Na4BaP2 (R-3m) / r2SCAN+rVV10 / atomic volume: 25.0 Å3/atom
Heusler Co2MnGa (Fm-3m), +3% uniaxial strain along [111] / MS-PBEl / atomic volume: 11.6 Å3/atom
Lu2TeH4 (R-3m) / AM05 / atomic volume: 12.3 Å3/atom
beta-gallium(II) sulfide / r2SCAN+rVV10 / atomic volume: 21.5 Å3/atom [measured: volume 21.57 Å³/atom (diffraction)]
Na2TlInBr4 (P2/m), -1.5% uniaxial deformation along [100] / r2SCAN meta-GGA / atomic volume: 31.2 Å3/atom
Rh8Cu (I4/mmm) / HSE06 hybrid DFT / atomic volume: 13.4 Å3/atom
TaGa3 (Imm2) / r2SCAN meta-GGA / atomic volume: 16.2 Å3/atom [measured: TaGa3 (I4/mmm): volume 16.05 Å³/atom (diffraction)]
silicon tetrabromide (I-42m), external pressure of 4 GPa / rVV10 / atomic volume: 26.6 Å3/atom [measured: SiBr4 (P21/c) at ambient pressure: volume 33.91 Å³/atom (147 K, diffraction)]